First-principles data

When hexagonal Sb₂Te is calculated with r²SCAN+rVV10, the compression modulus is 36 GPa.

When Zr₈Rh₃Ag (P4/mmm) is calculated with r²SCAN, the EFG tensor eigenvalue V_zz for Ag is -5.85 ×10²¹ V/m² and the asymmetry parameter of the electric field gradient at Ag is 0.00.

We ran PBEsol+DMFT on V₃C₂N (C2/m) and found that its maximum long-time d-shell magnetic moment in the paramagnetic phase is 0.201 Bohr magnetons, its largest instantaneous d-electron local moment is 1.743 Bohr magnetons and its mass enhancement m*/m is 1.276.

When Ti₄CP₂N (P3̄m1) is calculated with r²SCAN, the ⟨q_Bader⟩(Ti) is 1.63 e, the ⟨q_Bader⟩(C) is -1.97 e, the ⟨q_Bader⟩(P) is -1.36 e and the ⟨q_Bader⟩(N) is -1.86 e.

When Sr₂La₂O₅ (Cmce) is calculated with r²SCAN, the aa component of the lattice thermal conductivity tensor at 300 K (BTE with r2SCAN force constants) is 2.28 W m-1 K-1, the BTE-calculated b-direction phonon thermal conductivity κ_ph at 300 K in r2SCAN is 1.88 W m-1 K-1, the r2SCAN BTE lattice thermal conductivity along c at 300 K is 2.30 W m-1 K-1, the phonon MFP at 50% of cumulative κ_L at 300 K from the Boltzmann transport equation with r2SCAN is 10.3 nm, the average lattice thermal conductivity κ_L at 300 K without isotope scattering (Boltzmann transport equation, r2SCAN) is 2.15 W m-1 K-1 and the 4ph scattering rate Γ_4ph normalised by the total rate for heat-carrying modes at 300 K (BTE with r2SCAN force constants) is 10.7 %.

When CaMgNi (Pnma) is calculated with r²SCAN, the enthalpy of formation is -0.1 eV per atom.

We ran HSE on Al₂BAs₃ (P3m1) and found that its calculated band gap is 1.2 eV.

When ZrMoN (Pmn2₁) is calculated with HISS, the V/N is 13 A^3/atom.

We ran HSE on Zn₂InTeO₆ (C2/c) and found that its calculated lowest direct bandgap is 1.19 eV.

We ran r²SCAN on TaFe4Co (F-43m) and found that its V/N is 13 A^3/atom.

When D03 Ta₃W (Fm3̄m) is calculated with r²SCAN, the CIE L* is 73, the a* value is 0.00, the CIE 1976 b* coordinate is -1 and the C* is 1.

When Na₂Ni(C₅O₅)₂·6H₂O (P1̄) is calculated with r²SCAN+U+rVV10, the ⟨q_Bader⟩(Na) is 0.90 e, the ⟨q_Bader⟩(Ni) is 1.38 e, the ⟨q_Bader⟩(H) is 0.64 e, the ⟨q_Bader⟩(C) is 0.89 e and the ⟨q_Bader⟩(O) is -1.23 e.

We ran rVV10 on C₁₆H₈Se₃ (P2₁2₁2₁) (in the C₁₆H₈S₃ lattice) and found that its reciprocal of the direction-averaged inverse hole effective mass is 2.798 m_e.

We ran HSE on Ca₃InBi₂N (Immm) and found that its calculated band gap is 0.0 eV.

When Bi₁₆O₂₅ (I4̄2m) is calculated with Meep, on r²SCAN with the gap of HSE06, the extinction ratio of the wire grid at 365 nm is 3.8 dB and the optical transmission through the wire-grid polarizer (WGP) at 365 nm is 89 %.

When GaCrWO₆ (P4₂nm) (600 K) is calculated with r²SCAN+U, the median phonon MFP for thermal transport is 29 nm, the v_median of heat-carrying phonons is 3.7 km s⁻¹ and the thermal-conductivity-weighted median phonon lifetime is 7.0 ps.

When Sr2SnS4 (Ama2) is calculated with r²SCAN and r²SCAN+rVV10, the n (E ∥ a) is 2.189, the refractive index for polarisation parallel to the b-axis is 2.159 and the n_c is 2.236.

We ran r²SCAN on Sc5ZrZn4 (P4/mmm) and found that its temperature coefficient of resistivity at 300 K is 0.36 % per K, its 77 K resistivity is 10 μΩ·cm, its 8 nm wire resistivity at 300 K along the best of three axes is 52 μΩ·cm, its current-weighted carrier mean free path ℓ (300 K) is 2.7 nm, its Drude scattering time τ at 300 K is 7.3 fs and its κ_e (Wiedemann–Franz, 300 K) is 13 W m-1 K-1.

When V₅InC₂ (Immm) is calculated with r²SCAN, the enthalpy of formation is -0.4 eV per atom.

We ran r²SCAN on YZrZn₃ (Cmcm) and found that its compression modulus is 89 GPa.

When the Hᵢ–Be_Al pair in AlN is calculated with HSE, the complex binding energy (Be_Al⁻¹ + Hᵢ⁺¹ -> (Be_Al–Hᵢ)⁰, positive means attraction) is 1.93 eV and the complex binding energy (Be_Al⁻¹ + Hᵢ⁻¹ -> (Be_Al–Hᵢ)⁻², positive means attraction) is -0.48 eV.

We ran r²SCAN shifted to the HSE06 gap on BeCN₂ (I4̄m2) and found that its static index of refraction (electronic only) is 1.92, its high-frequency dielectric constant is 3.69, its refractive index at 589 nm is 1.95, its long-wavelength birefringence is 0.771, its birefringence at 589 nm is 0.826 and its photon energy at which the direct absorption coefficient reaches 1 μm⁻¹ is 5.99 eV.

We ran r²SCAN+rVV10 on C₁₀H₉AuBrNS (P1̄) and found that its V/N is 12 A^3/atom. In experiments on it, the volume is 12.16 Å³/atom (223 K, diffraction).

We ran r²SCAN with spin–orbit coupling on Ti₃Pt₄Sb₄ (I4̄2m) (remark: The undoped crystal's own electrons and holes change the coefficient by 10 μV/K or more up to 10¹⁹ per cm³ at 900 K, and the second set's often at heavier doping and lower temperature too. Those values hang on the gap, and on giving electrons and holes the same relaxation time. HSE06 gives these bands a gap of 1.37 eV) and found that its thermoelectric power of the undoped crystal at 600 K with density-of-states scattering is -433 μV/K and its thermoelectric power of the undoped crystal at 900 K with density-of-states scattering is -228 μV/K.